tetragonal AsPPd2Sr (space group #107)
functional: r²SCAN
states at the Fermi level per eV per atom of its element (Sr 4d): 0.25
states at the Fermi level per eV per atom of its element (Pd 4d): 0.34
states at the Fermi level per eV per atom of its element (As 4s): 0.042
states at the Fermi level per eV per atom of its element (As 4p): 0.37
states at the Fermi level per eV per atom of its element (P 3p): 0.37

Cs2CuCl4 (space group Pnma)
functional: HSEsol
magnetic moment: 0.1 μB per atom
lab value: Cs2CuCl4 (tetragonal layered, I4/mmm): saturation moment per atom = 0.1557 μB (in the basal plane, 2 K, SQUID magnetization)

15R-silicon carbide (space group #160), biaxially strained by +1.6% in the (11-20) plane
functional: vdW-DF-C09
volume: 11 Å³ per atom
lab value: unstrained SiC (P3m1): volume = 10.34 Å³/atom (diffraction)

monoclinic BiNa3O4 (space group #13)
functional: r²SCAN
field gradient Vzz (Bi): 19.6 ×10²¹ V/m²
field gradient's asymmetry (Bi): 0.51
quadrupole coupling size (Bi): 200 MHz
highest NQR line (Bi): 32.6 MHz

cubic DyH2 (111)/hexagonal AlN (0001)A junction, lattice match 2
functional: r2SCAN+rVV10
shortest distance across: 1.80 Å

tetragonal Ba10LaMg (space group #139)
functional: MACE-MPA-0 (machine-learned potential)
remark: doubtful: it relaxed to a cell whose proportions differ from the given one's by over 8%
elastic constant C44: 8.76 GPa
Poisson's ratio (Hill average): 0.300
longitudinal speed of sound in a polycrystal: 2.283 km/s
transverse speed of sound in a polycrystal: 1.220 km/s
elastic Debye temperature: 105.9 K

Ca3SnTe4 (space group P4/mmm), Ca vacancy, site 1a at 0 0 0, in the growth that favours it most
functional: r2SCAN+rVV10 with HSE06 band edges
formation energy with Fermi level at valence band top (charge 0): 0.52 eV
formation energy with Fermi level at valence band top (charge -1): 0.53 eV
formation energy with Fermi level at valence band top (charge -2): 0.53 eV

CuAu-type As2GaIn, defect pair of the arsenic vacancy and tellurium incorporated on the arsenic sublattice, ordered alloy phase
functional: HSE
transition level above valence band (+2/0): 0.59 eV
transition level below conduction band (+2/0): 0.04 eV